Simulation summary

[r2SCAN+rVV10] GeSiTe3 (P2_1/c, No. 14): volume = 31.0 Å3/atom
[r2SCAN] μ-Co7Mo6, +1.6% uniaxial deformation along [0001]: volume = 12.9 Å3/atom; vs measured: unstrained Co7Mo6 (R-3m): volume 12.90 Å³/atom (diffraction)